Formula	Symmetry	Theory	Result	experimental value
rhombohedral BaCeO3	R-3c	HSE06	calculated smallest direct gap 4.13 eV	BaCeO3 (Pnma): optical gap = 4.1 eV (at an unstated temperature, by optical absorption spectroscopy)
Ca3Ga3As4	P2/m	r2SCAN	calculated smallest direct gap 0.35 eV	-
PuGeF7	P2_1, #4	HSE06	calculated smallest direct gap 3.67 eV	-
AgCl3	R-3m, #166	HSE06	calculated smallest direct gap 1.70 eV; calculated band gap in the presence of spin-orbit coupling 1.69 eV	-